Calculated properties

Calculations on AuAtO2 (#12) with HSE06 yield a calculated min. direct gap of 0.43 eV.

Calculations on NaSbO2 (#4) with r²SCAN yield a net magnetization of 0.0 μ_B/atom.

Calculations on GaBP2 (#115) with PBE yield an effective mass of electrons of 0.25 m₀.

With LAK, we obtain for MgBe2P2 (P-3m1) a mean atomic volume of 14 Å³/atom.

Calculations on BeB2O4 (#7) with HSE06 yield a calculated min. direct gap of 10.48 eV.

Calculations on RhBe2 (P-62m) with r²SCAN yield a calculated density of 6.40 g/cc, a formation energy with respect to competing phases of 287 meV atom⁻¹, an E_coh per atom of 4.65 eV atom⁻¹ and a total DOS at the Fermi energy of 0.25 per eV per atom. Experiment gives RhBe2 (phase not stated) a density of 6.775 g/cm³ (X-ray density).

With r²SCAN, we obtain for L12 Ni3Ge (#221) (remark: doubtful) an electron-phonon mass enhancement parameter λ of 0.120 and an electronic mean free path ℓ at 300 K of 10.22 nm.

With r2SCAN0+D4, we obtain for a neutral vacant Zn site in Zn2Mg3O5 (#139) (50 atoms per supercell) (remark: doubtful: the moment doesn't fit the electron count, so bands are partly filled on this k-mesh) a calculated largest eigenvalue gap in the neighborhood of the Fermi level of 4.637 eV, a calculated occupied-unoccupied gap of 0.000 eV, a M_tot per cell of 1 Bohr magnetons and a largest on-site spin moment of 0.180 Bohr magnetons.

With r²SCAN, we obtain for HfO5Cl2 (#12) a calculated density of 3.44 g/cc, a formation energy with respect to competing phases of 360 meV atom⁻¹ and an E_coh per atom of 4.00 eV atom⁻¹.

Calculations on IrWTa2 (#123) with r²SCAN (remark: without LO-TO splitting) yield a top zone-centre optical mode of 193 cm^-1.

Calculations on CsLiAg2Po2 (C2/m) with r2SCAN+rVV10 yield a calculated density of 6.91 g/cc and an E_coh per atom of 2.85 eV atom⁻¹.

Calculations on a K dopant on a Ba site (9-fold site) in PtTi2Ba4O10 (#64) (1 out of 8) with AM05 (remark: doubtful: the moment doesn't fit the electron count, so bands are partly filled on this k-mesh) yield a M_tot per cell of 0.642 Bohr magnetons and a largest on-site spin moment of 0.212 Bohr magnetons.

With HSE06, we obtain for DyO2H2Cl (#11) (remark: 4f levels left out) a calculated min. direct gap of 6.17 eV.

Calculations on Ba2InO3Br (P4/nmm) with r²SCAN yield a mean atomic volume of 20 Å³/atom.

With HSE06, we obtain for MnCs2F5 (#123) a calculated band gap of 4.2 eV.

Calculations on PdPb2Br6 (#14) with HSE06 yield a calculated min. direct gap of 1.89 eV.

With r²SCAN, we obtain for ZnCaOS (#186) a calculated density of 3.69 g/cc and a formation energy with respect to competing phases of 8 meV atom⁻¹. As measured, it has a density of 3.66 g/cm³ (hexagonal, calculated from lattice parameters).

Calculations on LiNaS2 (#194) with SCAN yield a calculated band gap of 1.3 eV.

Calculations on ZnSe (at 3 gigapascals) with PBEsol yield a ν (Hill average) of 0.340, an isotropic aggregate V_P of 4.573 km/s, a transverse elastic wave velocity in the polycrystal of 2.254 km/s and a Debye temperature derived from elastic moduli of 271.4 K. Experimentally, ZnSe (F-43m) at ambient pressure has a Poisson's ratio of 0.28 (polycrystal, CVD), a longitudinal speed of sound of 4.37 km/s, a transverse speed of sound of 2.46 km/s and a Debye temperature of 273 K (from elastic constants, from measured elastic constants).

Calculations on CaF2-type CoSi2 (uniaxial ε_[001] = +1.5%, ε_⊥ = 0) with PBEsol yield a lowest q = 0 optical phonon frequency ν_opt (minus sign if imaginary) of 320.5 cm^-1, an ab-plane electron-phonon resistivity at 300 K of 9.716 μΩ cm, a ρ_c (phonon-limited, 300 K) of 9.388 μΩ cm, an electron-phonon mass enhancement parameter λ of 0.389 and an electronic mean free path ℓ at 300 K of 10.32 nm. Experiment gives unstrained CoSi2 (Fm-3m) a resistivity of 15 μΩ cm (single crystal, 298 K, high residual resistivity from defects).

With PBEsol, we obtain for Nb2SnCCl2 (#164) (wavelength: 633, thickness: 10) a chroma C* of 3, a solar absorptance α_s (flat surface) of 38 %, a luminous transmittance in daylight (10 nm film) of 41 %, a hyperbolic window width ΔE of 0.62 eV and a reflectance difference between polarizations at 633 nm of 29 points.

With r2SCAN+rVV10, we obtain for alpha-CdCs2I4 (#11) a net magnetization of 0.0 μ_B/atom.

With r2SCAN+U, we obtain for LaCeAl2O6 (R32) a calculated density of 6.58 g/cc.

Calculations on Al2Tm (#227) with PBE (remark: 4f moments left out) yield a net magnetization of 0.0 μ_B/atom. When it is measured, the saturation moment per atom is 2.137 μB (2 K, SQUID magnetometry).

With r2SCAN+rVV10, we obtain for B2 MgLi a mean atomic volume of 20 Å³/atom.

With r2SCAN+rVV10, we obtain for a Ta2O5(010) slab (#65) (film 19.4 angstroms in thickness) (remark: doubtful: it includes the strain energy of another functional's geometry) a specific surface energy of 0.9 J/m^2.

Calculations on W2Nb2ZrHf (#51) with PBEsol yield a calculated band gap of 0.0 eV.

Calculations on U5Ru6Ge6 (Im-3m) with PBE yield a mean atomic volume of 18 Å³/atom.

With r²SCAN, we obtain for Ti4Ag (I4/mmm) (no spin) a calculated density of 5.79 g/cc, an E_coh per atom of 4.30 eV atom⁻¹ and a total DOS at the Fermi energy of 1.40 per eV per atom.

With PBEsol Born-Oppenheimer dynamics with relativistic knock-on kinematics, we obtain for Tl knocked out of GaAs at −0.25% strain an electron threshold energy for knock-on displacement of 505 keV.

Calculations on BiRb3F6 (#163) with r²SCAN yield a heat of formation of -2.8 eV atom⁻¹.

Calculations on MgHf2B6 (#166) with PBEsol yield an isotropic aggregate V_P of 7.739 km/s, a transverse elastic wave velocity in the polycrystal of 4.999 km/s and a Debye temperature derived from elastic moduli of 766.0 K.